| Crystal | Symmetry | Case | expt. | Functional | Remark | Result |
|---|---|---|---|---|---|---|
| MoFeCl₆ | P6̄2m | (112̄0)-oriented surface | - | r2SCAN+U+rVV10 | - | surface energy 0.12 J/m2 |
| Rh₅MnMg₄ | P4/mmm | - | - | r2SCAN meta-GGA | - | mean Bader charge (Mg) 1.58 e; mean Bader charge (Mn) 0.81 e; mean Bader charge (Rh) -1.43 e |
| K2MnBr4 | I4/mmm | - | - | DFT (PBEsol) | not the ground state | bulk modulus 20 GPa |
| CdPdCa | Pnma | - | - | r2SCAN meta-GGA | - | mean Bader charge (Ca) 1.38 e; mean Bader charge (Pd) -1.22 e; mean Bader charge (Cd) -0.16 e |
| Zn₄Au₃Mn | I4/mmm | - | - | r2SCAN meta-GGA | - | formation energy -0.21 eV/atom |
| LuY9Co8Al6 | Pm | - | - | r2SCAN meta-GGA | - | energy above competing phases 68 meV/atom; cohesive energy 4.46 eV/atom; states at Fermi level 0.55 per eV per atom |
| Nb₄GeC₃ | P6₃/mmc | - | - | r2SCAN meta-GGA | - | width of hyperbolic range 0.00 eV; mean interband ε2 from 800 to 2500 nm 40 |
| Ag₂Rh₂La₃Si₄ | Immm | - | - | r2SCAN meta-GGA | - | unscreened plasma energy of free electrons 3.13 eV; least unscreened plasma energy over polarisations 2.97 eV; lowest plasmon 13.89 eV; sunlight absorbed by an opaque piece 50 %; daylight through a 10 nm film 33 %; width of hyperbolic range 0.00 eV |
| SnGa₃Pt₂Sc₂ | Cm | - | - | r2SCAN meta-GGA | - | elastic constant (C46) 0.0 GPa |
| In₂AgIr | Pmmm | - | - | PET-MAD-S 1.6 (machine-learned potential) | doubtful: it relaxed to a cell whose proportions differ from the given one's by over 8% | volume 18.2 Å³/atom |
| PaHgSrCl₆ | P3̄1c | - | - | HSE06 hybrid DFT | - | calculated least direct gap 3.10 eV |
| SnHgCa | P6₃mc | - | - | Meep, on r2SCAN+rVV10 | - | wire-grid extinction ratio at 248 nm 19.0 dB; wire-grid transmittance at 248 nm 47 % |
| CuC₂N₃ | Cmcm | - | - | DD-r2SCANH with spin-orbit coupling | - | calculated band gap 4.13 eV |
| CaNi2Zn10 | Fmmm | - | - | r2SCAN meta-GGA | - | shear modulus 39.2 GPa; Young's modulus 103 GPa; Poisson ratio 0.32; density 7.09 g/cm³; hydrostatic bulk modulus 93.9 GPa; universal anisotropy index 1.1 |
| GaAl2N3 | C222 | - | GaAl2N3 (alloy, P63mc): band gap = 4.87 eV (film, optical transmittance and reflectance) | HSE06 hybrid DFT | - | calculated band gap 4.56 eV |
| CaPt3P | I4mm | - | - | r2SCAN meta-GGA | - | formation energy -0.95 eV/atom |
| NiSr₃ | P6₃22 | - | - | PBEsol+DMFT | - | largest lasting moment of a d shell in the paramagnet 0.000 μB; largest instantaneous moment of a d shell 0.768 μB; mass enhancement of the quasiparticles 1.013 |
| CaRuIr2Ga4 | R-3m | - | - | r2SCAN meta-GGA | - | states at Fermi level with spin-orbit coupling 0.38 per eV per atom |
| Cu₇P₁₂S₉Cl₇ | P6₃mc | - | - | r2SCAN meta-GGA | - | distance to the next valence band 0.00 eV |
| Al₂MgBa₂As₄ | C2/m | - | - | r2SCAN+rVV10 | - | mean electron effective mass 0.34 m_e |
| AlAuZr | P6₃mc | - | - | r2SCAN meta-GGA | - | resistivity times mean free path along worst axis 53.1 ×10⁻¹⁶ Ω m² |
| tetragonal AgInSe₂(103) on top of tetragonal AgInS₂(103), fit 3 | - | - | - | HSE06 hybrid DFT | not checked against measurements | valence offset (film less substrate) 0.34 eV; conduction offset (film less substrate) -0.23 eV |
| Lu2ZnSe4 | Fd-3m | - | - | r2SCAN+rVV10 | - | volume 25.3 Å³/atom |
| LiVO₅Te | P2₁2₁2₁ | Vac_V defect, growth conditions most conducive to defect formation | - | r2SCAN with HSE06 band edges | - | formation energy with Fermi level at valence band top (charge 0) 5.30 eV; formation energy with Fermi level at valence band top (charge -1) 6.79 eV; formation energy with Fermi level at valence band top (charge -2) 9.15 eV; formation energy with Fermi level at valence band top (charge -3) 10.87 eV; formation energy with Fermi level at valence band top (charge -5) 16.96 eV |
| In4AsSe3 | I4/mmm | - | - | r2SCAN+rVV10 | - | colour CIELAB (L*) 59; colour CIELAB (a*) -4; colour CIELAB (b*) -19; colour CIELAB (C*) 20 |
| Hf2Ga | P63/mmc | - | Hf2Ga (C16 (Al2Cu type), I4/mcm): band gap = 0 eV (a metal, no gap) | r2SCAN meta-GGA | - | calculated band gap with spin-orbit coupling 0.00 eV |
| Pt₂LaLiO₄ | P4₂/mmc | (211)-oriented surface | - | r2SCAN meta-GGA | perhaps lowered by a distortion | surface energy 1.10 J/m2 |
| Ni₉Co₇ | Pm3̄m | - | - | r2SCAN with spin–orbit coupling | - | spin magnetisation 1.35 T |
| ordered Mn₂Ga₀.₅Al₀.₅ | P1̄ | - | - | r2SCAN meta-GGA | - | calculated band gap 0.00 eV |
| BeCsBrCl₂ | Cc | +2.4% [100] uniaxial strain, lateral dimensions fixed | - | DFT (PBEsol) | without LO-TO splitting | highest zone-center phonon frequency 593 cm-1 |
| Al₆Ga₂Fe | P6̄2m | - | - | r2SCAN meta-GGA | - | elastic constant (C11) 182 GPa; elastic constant (C12) 65.7 GPa; elastic constant (C13) 56.4 GPa; elastic constant (C33) 110 GPa; elastic constant (C44) 41.8 GPa |
| natrolite (Na₂Al₂Si₃O₁₀·2H₂O) | - | (010)-oriented surface, H-terminated, with AlO beneath, from the bulk band edges | - | HSE06 hybrid DFT | - | surface electron affinity 2.14 eV |